Calculated properties

Crystal & Symmetry & System & Method & Remark & Result & measured \\
\hline
Y₂ZnSe₄ spinel & - & Zn_Se center, growth conditions most conducive to defect formation & r²SCAN+rVV10 with HSE06 band edges & - & formation energy at the VBM for charge state +2 -0.16 eV; formation energy at the VBM for charge state +1 0.84 eV; formation energy at the VBM for charge state 0 1.89 eV & - \\
YMg5Ag2 & Immm & - & DFT-r2SCAN & - & unscreened Drude plasma energy 5.38 eV; lowest unscreened intraband plasma energy over electric-field directions 5.14 eV; energy of the lowest plasmon mode 10.28 eV; Q_LSP (−ε′/ε″) at 633 nm 0.72; solar energy absorption of an opaque layer 28 %; visible light transmittance of a 10 nm film 25 % & - \\
La4Bi2N2Se & C2/m & - & r²SCAN+rVV10 & - & unscreened Drude plasma energy 2.02 eV; lowest unscreened intraband plasma energy over electric-field directions 0.70 eV; energy of the lowest plasmon mode 11.94 eV; solar energy absorption of an opaque layer 70 %; visible light transmittance of a 10 nm film 52 %; hyperbolic window width 0.39 eV & - \\
LaFAt₂ & R3m & freestanding sheet, 1L & r²SCAN+D3(BJ) & - & cleavage energy Ecl 0.24 J m⁻² & - \\
Cr₅Ir & P4/mmm & biaxially strained by -1% in the (100) plane & DFT-r2SCAN & doubtful & magnetic moment per atom 0.50 μB/atom & - \\
SrLa₂Se₄ & I-42d & evaluated at temperature T = 300 K & r²SCAN+rVV10 & - & force from third-order IFCs as % of that from second-order IFCs at classical thermal displacements 16; percent 4-phonon contribution to τ⁻¹ of heat-carrying phonons 7; coherences' conductivity κC as a percentage of total lattice thermal conductivity 12 & - \\
MoMnCo₂ & P4/mmm & - & DFT-r2SCAN & - & shortest Mn–Co distance 2.55 Å; shortest Mo–Co distance 2.55 Å & - \\
Ag₂LiSb & P6₃/mmc & - & mBEEF & - & volume 19.8 Å³ per atom & - \\
Tb₂O₂Te & I4/mmm & - & DFT-r2SCAN & - & volume 19.3 Å³ per atom & volume = 19.32 Å³/atom (diffraction) \\
C₁₆H₁₆BLiO₂₀ & I-4 & - & DFT-HSE06 & - & calculated energy band gap 5.46 eV & - \\
Zn0.938Cu0.062O & P63mc & random alloy & DFT-HSE06 & - & calculated energy band gap 2.39 eV & - \\
MgO & Fm-3m & F on O's site next to interstitial H & PBE0 & - & transition level ε(0/2+) measured from the VBM 4.08 eV & - \\